Computed values

When Hf2SnNbO8 (Cmm2) is calculated with DFT (r2SCAN), the volume is 12.4 A^3/atom. When orthorhombic CsNaY3(O2)F9 (Ama2, no. 40) is calculated with hybrid DFT (HSE06), the computed band gap Eg is 6.59 eV. When rhombohedral TiSi3C4 (R3m, no. 160) is calculated with DFT (r2SCAN), the average electron effective mass is 0.84 m₀. We ran DFT (r2SCAN) on hexagonal VCrCo2Si2 (P-62m, no. 189) and found that its modulus of rigidity (G) is 123 GPa and its Young's modulus is 298 GPa. When orthorhombic La3TiO6 (Cmc2_1, no. 36) is calculated with r²SCAN+U, the density is 5.76 g cm⁻³ and the energy relative to the most stable decomposition products is 75 meV per atom. When hexagonal ThRhGa (P-62m, no. 189) is calculated with DFT (r2SCAN), the ħω_p is 3.31 eV, the RMS Fermi velocity is 3.84 ×10⁵ m/s, the ρλ is 17.8 ×10⁻¹⁶ Ω m², the minimum plasma energy ħω_p is 3.01 eV, the largest principal plasma frequency is 3.82 eV and the resistivity × MFP along the best axis is 13.4 ×10⁻¹⁶ Ω m². When tetragonal Mn2CoNi2PtAl2 (P-4m2, no. 115) is calculated with r²SCAN+SOC, the spin-only magnetisation is 1.18 T. When the InAs0.875Sb0.125/Al0.25Ga0.75Sb heterojunction on a (001) InAs substrate is calculated with HSE06+SOC, the conduction band step from the first layer to the second layer is 1.10 eV, the valence band step from the second layer to the first layer is -0.336 eV, the computed energy gap of the first layer is 0.136 eV and the computed energy gap of the second layer is 0.898 eV. We ran DFT-PBEsol on rhombohedral KGdTe2 (R-3m, no. 166) and found that its volume is 34.9 A^3/atom. Experimentally, KGdTe2 (R-3m) has a volume of 35.66 Å³/atom (diffraction). When Fm-3m BaF2(110) on P212121 GeF2(011) is calculated with r²SCAN+rVV10 with HSE06 band edges, the valence band step from the substrate to the film is -2.43 eV and the conduction band step from the substrate to the film is 1.27 eV. We ran PET-OMAD-S (machine-learned potential) on W substituting for Ti in B11 TiAg (P4/nmm) (1 in 16) and found that its substitution energy E_sub is 0.89 eV. We ran DFT-PBEsol on trigonal Au9InSb2 (P-3m1, no. 164) (remark: doubtful) and found that its D(E) averaged from about 0.4 eV below to about 0.4 eV above EF is 0.317 states/eV per atom.